DFT results

C (carbon) [Fd3̄m, cubic], under biaxial strain of -0.8% in the (001) plane by GFN1-xTB (tight binding) -> computed minimum direct energy gap 5.949 eV; vs experiment: C (Fd-3m): smallest direct gap 7.06 eV (extrapolated to 0 K, by spectroscopic ellipsometry, on type IIa diamond, or 7.14 eV by another analysis of the spectra)
LiHfON [Pmmn] by the Wannier-Mott model (on r2SCAN's masses and permittivity) -> Wannier–Mott exciton Rydberg energy Ry* 0.123 eV, exciton Bohr radius (Wannier-Mott model) 10.7 Å
cubic boron monoarsenide, -1.5% [110] uniaxial strain by PBEsol (remark: without LO-TO splitting) -> highest Γ-point phonon frequency 705 cm-1; vs experiment: unstrained BAs (zinc blende, F-43m): highest zone-centre phonon 698 cm⁻¹ (single crystal, 294 K, Raman spectroscopy)
Ni₃S₆Sc₂ [P3̄1m, trigonal] by r2SCAN -> mass density 4.04 g cm⁻³, atomisation energy per atom 4.82 eV atom⁻¹
FK₃Se [Pnma, orthorhombic] by r2SCAN+rVV10 -> computed minimum direct energy gap 2.99 eV
Cu₃Ni [Pm3̄m, cubic] by r2SCAN (remark: doubtful) -> Fermi-surface average of v_F 4.578 10⁵ m/s
BaGa2H2 [P-3m1] by r2SCAN+D3 -> magnetic moment 0.00 μB per atom
Al₂Ge₂La [P3̄m1, trigonal] by PBE+D3(BJ) -> computed band gap E_g 0.00 eV; vs experiment: band gap 0 eV (a metal, no gap)
NSr₃ [P6₃/mcm, hexagonal] by r2SCAN -> smallest principal plasma frequency ħω_p 2.66 eV, flat-surface solar absorptance 51 %, −Re(ε)/Im(ε) at a wavelength of 633 nm 0.24, reflectivity at 633 nm 28 %, visible light transmittance of a film 10 nm thick 77 %
rock-salt LiCl [Fm-3m] by r2SCAN+rVV10 -> computed band gap E_g 7.41 eV; vs experiment: band gap 9.5 eV (rock-salt, approximate)
NaCuTe [P4/nmm] by r2SCAN -> mass density 5.29 g cm⁻³, formation energy with respect to competing phases 31 meV per atom, atomisation energy per atom 3.00 eV atom⁻¹
TlBF₄ (thallium(I) tetrafluoroborate) [I4₁/amd, tetragonal] by r2SCAN -> E_f -2.79 eV atom⁻¹
LiGa [Fd-3m], -3% biaxial strain in the (001) plane, other dimensions held by PBEsol (remark: doubtful) -> ρ_ab (phonon-limited, 300 K) 36.37 μΩ·cm, c-axis resistivity due to electron-phonon scattering at 300 K 34.27 μΩ·cm, electron-phonon coupling constant λ 0.256, mean free path of electrons at 300 K 23.25 nm
AsO₈PY₂ [I4̄m2, tetragonal] by LDA -> bulk elastic modulus 158 GPa
CoF₆Mn₂ [P3̄1m, trigonal] by r2SCAN -> computed minimum direct energy gap 1.85 eV
Co₄O₅ [P1̄, triclinic] by r2SCAN+U+rVV10 -> volume 10.8 A^3/atom
Tl2OsSbO6 [Imm2] by r2SCAN -> volume 14.5 A^3/atom
Li4SiO4 [C2] by the RPA on the volume (on PBEsol's orbitals) -> equilibrium volume V_0 within the random phase approximation (RPA) 9.18 A^3/atom
FeNbO₆Pb₂ [Pmm2, orthorhombic], ferromagnetic (001) planes stacked antiferromagnetically by PBEsol -> largest local magnetic moment (spin contribution) 3.443 μB; vs experiment: PbFe0.5Nb0.5O3 (alloy, rhombohedral perovskite, R3): ordered moment 2.55 μB (polycrystal, for Fe, 4.2 K, neutron diffraction)
Pb₂ZrTiO₆ (lead zirconate titanate 50/50) [P4mm, tetragonal] by PBE -> static dielectric constant 78.5; vs experiment: PbZr0.5Ti0.5O3 (tetragonal perovskite, mainly c-axis oriented, slight rhombohedral content, P4mm): static permittivity 250 (film, along c, 300 K, LCR meter)
IMnSe [Pmmn, orthorhombic] by r2SCAN+rVV10 -> volume 27.9 A^3/atom
PtSiTi [Pnma, orthorhombic] by PBEsol -> mass density 10.32 g cm⁻³, mean nearest-neighbor separation 2.463 Å, a-axis length 6.302 Å, unit-cell edge length b 3.779 Å, lattice parameter c 7.327 Å, ⟨d_NN⟩ (Ti site, 15-fold coordination) 2.934 Å; vs experiment: a = 6.335, b = 3.801, c = 7.336 Å (powder XRD, on the paper's own axes)
Li2RhAs [F-43m] by linear response in PBEsol -> electron-phonon mass enhancement parameter λ 1.15
ordered Hf₀.₅Ti₀.₅Os [Fm3̄m, cubic] by r2SCAN -> electrical resistivity due to phonon scattering at 300 K in the direction of highest conductivity, calculated with r²SCAN 5.66 μΩ·cm, r2SCAN electrical resistivity anisotropy ratio (max/min) 1, phonon-limited resistivity at 77 K from the Ziman formula (r2SCAN) 0.73 μΩ·cm, temperature coefficient of resistivity (TCR) due to electron-phonon scattering at 300 K, calculated with r2SCAN 0.38 % per K, τ_Drude (300 K, r2SCAN) 84.4 fs, r2SCAN plasma frequency 3.20 eV